According to r2SCAN+rVV10, trigonal La₂O₂S(0001) grown on tetragonal YPO₄(100) has a work of separation of 1.18 J/m², a shortest distance across of 2.16 Å and an interface dipole of -1.04 eV.
At the r2SCAN meta-GGA level, Mn₂InN in I4/mmm shows a calculated band gap of 0.00 eV.
According to r2SCAN+rVV10, Cs2PdI6 in Fm-3m has a plasma frequency of 0.39 eV, a rms Fermi velocity of 1.86 ×10⁵ m/s and a resistivity times mean free path of 700 ×10⁻¹⁶ Ω m².
According to r2SCAN+rVV10 with HSE06 band edges, the zircon-type CaCrO₄(100)/rhombohedral CrGeTe₃(0001) interface has a valence offset (film less substrate) of -3.35 eV.
According to HSE06+D3, W3Se3S2Te in Cm (+6.75% shear strain between [100] and [010]) has an onset of strong absorption (10 per μm) of 2.362 eV, a reflectance at 589 nm of 35.62 %, a refractive index at 589 nm of 3.960, an extinction coefficient at 589 nm of 0.042, a refractive index at 193 nm of 2.511 and an extinction coefficient at 193 nm of 2.229.
According to r2SCAN+rVV10 with HSE06 band edges, interstitial Cu in zinc-blende GaSb in F-43m (in the growth that favours it most) has a formation energy with Fermi level in mid gap of 1.54 eV.
At the r2SCAN+rVV10 with HSE06 band edges level, the monoclinic SrNb₂O₆(010)/cubic Bi₂Sn₂O₇(110) interface shows a valence offset (film less substrate) of -0.655 eV and a conduction offset (film less substrate) of 0.345 eV.
At the r2SCAN meta-GGA level, U2MnCo3Si4 in P-4m2 shows a plasma frequency of 2.54 eV, a rms Fermi velocity of 2.51 ×10⁵ m/s, a resistivity times mean free path of 22.6 ×10⁻¹⁶ Ω m², a lowest plasma frequency of 1.01 eV, a highest plasma frequency of 3.02 eV and a resistivity times mean free path along best axis of 16.4 ×10⁻¹⁶ Ω m².
At the r2SCAN+rVV10 level, ZnGaAlS₄ in I4̄ ((001)-plane biaxial strain: +2.4%) shows a hole mass (harmonic mean over directions) of 0.605 m_e.
At the AMSET without the carriers' screening of phonons (r2SCAN's bands fitted to HSE06's, with spin-orbit coupling) level, Cd₃Te₂S in P3m1 shows a share of polar phonons in the pure crystal's scattering of electrons at 600 K of 97 %, a ratio of the best axis's peak power factor with electrons at 600 K by AMSET to the worst axis's at that doping of 1.1, a peak power factor with electrons at 600 K by AMSET along the best axis of 3.8 μW/(cm K²), a conductivity with 10¹⁹ electrons per cm³ at 600 K by AMSET of 160 S/cm and a mobility with 10¹⁹ electrons per cm³ at 600 K by AMSET of 100 cm²/(V s).
According to PET-OMat-S (machine-learned potential), ZrHfN2 in P3m1 has a shear modulus (Hill average) of 133.2 GPa, a Young's modulus (Hill average) of 337.8 GPa, an elastic constant C11 of 411.5 GPa, an elastic constant C12 of 146.0 GPa, an elastic constant C13 of 173.5 GPa and an elastic constant C33 of 376.0 GPa.
According to HSE06 hybrid DFT, the (331) facet of vacancy-ordered double perovskite cesium hexabromotellurate(IV) (terminated by 2 Br (out of CsBr₃) over CsBr (out of CsBr₃) and Te, from the bulk band edges) has a surface electron affinity of 4.11 eV.
According to r2SCAN + spin-orbit coupling, Cu₂In₂TeS₃ in C2 (remark: The undoped crystal's own electrons and holes change the coefficient by 10 μV/K or more up to 10¹⁹ per cm³ at 600 K and up to 10²⁰ at 900 K, and the second set's often at heavier doping and lower temperature too. Those values, of which some even have their sign reversed, hang on the gap, and on giving electrons and holes the same relaxation time. r2SCAN usually makes a gap too narrow. HSE06 gives these bands a gap of 1.01 eV) has a undoped conductivity over relaxation time (300 K) of 0.0030 ×10¹⁸ per Ω m s, a undoped conductivity over relaxation time (600 K) of 0.20 ×10¹⁸ per Ω m s and a undoped conductivity over relaxation time (900 K) of 0.95 ×10¹⁸ per Ω m s.
At the DFT (PBEsol) level, uranium(V,VI) oxide in P3̄1m (shear strain of +5.4% between the [11̄00] and [112̄0] directions) (remark: doubtful) shows a calculated band gap of 0.00 eV. In experiments on U3O8 (Amm2), the band gap is 1.89 eV (film, UV-vis spectroscopy).
At the r2SCAN meta-GGA level, MgSc₂SnO₆ in R3 (T = 300 K) shows a lattice thermal conductivity (a) of 11 W/(m K), a lattice thermal conductivity (b) of 11 W/(m K) and a lattice thermal conductivity (c) of 11 W/(m K).
According to r2SCAN+rVV10, Ba₂MgZrS₅ in Cmc2₁ (T = 300 K) has a frequency below which heat is carried (50%) of 39 cm-1 and a frequency below which heat is carried (90%) of 112 cm-1.